Computed values

| Compound | Symmetry | System | lab value | Functional | Remark | Result |
|---|---|---|---|---|---|---|
| Ti10Sb7 | P-31m | - | - | r2SCAN meta-GGA | - | mean atoms-in-molecules (AIM) basin volume for Ti 12.4 Å^3; mean atoms-in-molecules (AIM) basin volume for Sb 28.2 Å^3 |
| Os$_2$B$_3$ | P6$_3$/mmc | (10$\bar{1}$0) facet, 7.6 Å slab | - | DFT (PBEsol) | - | WF 5.27 eV |
| LiCa$_4$B$_3$N$_6$ | Im$\bar{3}$m | evaluated at temperature T = 300 K | - | r2SCAN meta-GGA | - | phonon thermal conductivity (κ$_{ph}$) 4.4 W m-1 K-1; monoisotopic lattice thermal conductivity 4.8 W m-1 K-1; lattice thermal conductivity at a crystallite size of 100 nm 3.8 W m-1 K-1; thermal diffusivity of the lattice 1.9 mm²/s; ρc_v 2.34 MJ/(m³ K); mode-heat-capacity-weighted average anharmonic linewidth as a percentage of frequency 2.4 |
| AsAlNSb | P3m1 | at the lattice parameters of InAlNSb | - | DFT (PBEsol) | - | reflectance R at λ = 589 nm 44.78 %; RI at 589 nm 2.756; k (589 nm) 2.420; RI at 193 nm 1.158; k (193 nm) 2.251 |
| V$_2$Ti$_2$CN | Pm | - | - | r2SCAN meta-GGA | - | enthalpy of formation -0.97 eV atom⁻¹ |
| Cu$_2$InGaTe$_2$Se$_2$ | C2 | (11$\bar{1}$) facet, outermost layer Se, subsurface Ga, from the bulk band edges | - | r2SCAN+rVV10 | - | VBM depth below vacuum 5.04 eV |
| RbCr$_3$F$_9$ | P6/mmm | - | - | r2SCAN+U | - | Cr quadrupolar coupling constant C$_Q$ (absolute value) 18.1 MHz; highest NQR transition frequency for Cr 9.18 MHz |
| CuNbTe$_2$ | P2$_1$/m | - | - | r2SCAN meta-GGA | - | per-axis rms displacement of Cu atoms from equilibrium at 298 K 0.101 angstrom; per-axis rms displacement of Nb atoms from equilibrium at 298 K 0.082 angstrom; per-axis rms displacement of Te atoms from equilibrium at 298 K 0.082 angstrom |
| lead(II) zirconate (PbZrO$_3$) | Amm2 | +1.5% [001] uniaxial strain | unstrained PbZrO3 (Amm2): volume 14.36 Å³/atom (diffraction) | DFT (PBEsol) | - | atomic volume 14.6 Å³ per atom |
| TaW$_2$B$_6$ | R$\bar{3}$m | -1.5% [11$\bar{2}$0] uniaxial strain | - | r2SCAN meta-GGA | - | wavenumber of the lowest-lying optical phonon at the Brillouin zone centre (negative if imaginary) 95.70 1/cm |
| NiPt$_3$Zn | C2/m | - | - | r2SCAN meta-GGA | - | Ni-projected spin moment magnitude from a calculation with spin-orbit coupling 0.80 μB; total spin magnetic moment with spin-orbit coupling 1.08 μB per formula unit |
| Ba(OH)Br·2H$_2$O | P4/nmm | - | - | GW (G0W0 from r2SCAN) | - | theoretical band gap 7.96 eV |
| Pb$_2$CdSeO$_6$ | Fm$\bar{3}$m | - | - | BEEF-vdW | - | wavenumber of the lowest-lying optical phonon at the Brillouin zone centre (negative if imaginary) -179.0 1/cm |
| Co3Pt | C2/m | - | - | r2SCAN meta-GGA | - | N(E$_F$) 0.73 per eV per atom |
| Tl2CuCdBr5 | Cmc21 | - | - | r2SCAN+rVV10 | - | enthalpy of formation -0.85 eV atom⁻¹ |
| Pm-3m VTc(110) on Pnma BiF3(100), fit 2 | - | - | - | r2SCAN+rVV10 | - | shortest nearest-neighbour distance across the interface 1.85 angstrom; interfacial dipole energy -0.375 eV |
| trigonal Ge$_2$Sb$_2$Te$_5$(0001) covered by cubic GaP(110) | - | - | - | r2SCAN+rVV10 with HSE06 band edges | - | E$_v$(film) - E$_v$(substrate) -0.700 eV; E$_c$(film) - E$_c$(substrate) 1.18 eV |
| Mg$_2$Ge$_2$As$_3$P | C2 | - | - | r2SCAN meta-GGA | signs depend on the cell's orientation | electro-optic tensor element r$_{61}$ 3.08 pm/V; electro-optic tensor element r$_{43}$ -2.99 pm/V; electro-optic tensor element r$_{32}$ -2.93 pm/V; electro-optic tensor element r$_{12}$ 2.91 pm/V; electro-optic tensor element r$_{41}$ -2.60 pm/V; electro-optic tensor element r$_{63}$ -2.42 pm/V |
| Ag$_3$TaS$_4$ | P$\bar{4}$3m | tantalum on the silver site, defect formation energy minimized over growth conditions | - | r2SCAN+rVV10 with HSE06 band edges | further charges may be stable | charge-state +1 formation energy (E$_F$ at the VB maximum) 2.49 eV; charge-state 0 formation energy (E$_F$ at the VB maximum) 3.55 eV; charge-state -1 formation energy (E$_F$ at the VB maximum) 6.06 eV; charge-state -2 formation energy (E$_F$ at the VB maximum) 9.42 eV |
| Y$_3$CuGeS$_7$ | P6$_3$ | evaluated at temperature T = 300 K | - | r2SCAN meta-GGA | - | force from third-order IFCs as % of that from second-order IFCs at classical thermal displacements 18; percent of heat-carrying phonon scattering due to four-phonon processes 8; 100 × κ$_C$/(κ$_P$ + κ$_C$) 11 |
| Zr$_6$CuBi$_2$ | P$\bar{6}$2m | - | - | r2SCAN meta-GGA | - | plasma frequency along the a axis 1.7 eV; c-axis plasma frequency 4.1 eV |
| KGeF3 | - | (100) film, about 14 Å thick (on the ordered crystal's own axes), with Cs for the outermost K | - | DFT (PBEsol) | - | average nearest-neighbor distance 2.036 angstrom; thickness excluding van der Waals radii 12.30 angstrom; substituent–host nearest-neighbor distance in the film 2.903 angstrom |
| Ti$_2$Al$_3$ | C2/m | - | - | r2SCAN meta-GGA | - | atomic volume 16.1 Å³ per atom |
| C13H10FNO | P-1 | - | - | r2SCAN+rVV10 | - | EFG V$_{zz}$ (O) -15.2 ×10²¹ V/m²; quadrupole asymmetry parameter for oxygen 0.27; O quadrupolar coupling constant C$_Q$ (absolute value) 9.40 MHz; highest NQR transition frequency for O 2.78 MHz; EFG V$_{zz}$ (N) -7.36 ×10²¹ V/m²; quadrupole asymmetry parameter for nitrogen 0.26 |
| MgBeSi$_2$As$_4$ | I$\bar{4}$ | - | - | HISS | - | electron band mass 0.34 m_0 |
| BaAuScTe$_2$Se | Cmcm | - | - | r2SCAN+rVV10 | - | m*$_{DOS}$ (electrons) 0.81 m_0; effective DOS N$_c$ (T = 300 K) 1.8e+19 per cm³; energy separation between the two lowest conduction bands 0.06 eV; effective mass (holes) 0.38 m_0; m$_h$* (DOS) 0.45 m_0; valence band effective density of states N$_v$ at 300 K 7.7e+18 per cm³ |
| Sc$_3$Ga | Pm$\bar{3}$m | - | - | r2SCAN meta-GGA | - | density 4.044 g/cm^3; average nearest-neighbor distance 3.097 angstrom; lattice constant a 4.380 angstrom; d$_{min}$(Ga–any atom) 3.097 angstrom |
| Sc$_4$O$_5$ | I4/m | - | - | r2SCAN meta-GGA | - | spectral reflectance R(λ) at 450 nm 8 %; spectral reflectance R(λ) at 550 nm 54 %; spectral reflectance R(λ) at 633 nm 65 %; spectral reflectance R(λ) at 650 nm 67 % |
| Pd$_3$Pt$_3$Zn | P6$_3$/m | - | - | r2SCAN meta-GGA | - | enthalpy of formation -0.17 eV atom⁻¹ |
| Sc$_{12}$Ni$_5$Al | Immm | - | - | r2SCAN meta-GGA | - | mean net atomic charge of Sc from Bader analysis 1.13 e; mean net atomic charge of Ni from Bader analysis -2.18 e; mean net atomic charge of Al from Bader analysis -2.62 e |
| Ba$_2$BiCmO$_6$ | P2$_1$/c | - | - | r2SCAN meta-GGA | - | abs(m$_s$) on Cm (SOC) 6.05 μB |
| Cu$_2$MgSiSe$_3$S | Pmn2$_1$ | disordered solid solution | - | HSE06 hybrid DFT | - | theoretical fundamental gap including spin–orbit effects 2.32 eV; theoretical bandgap bowing coefficient b 0.10 eV |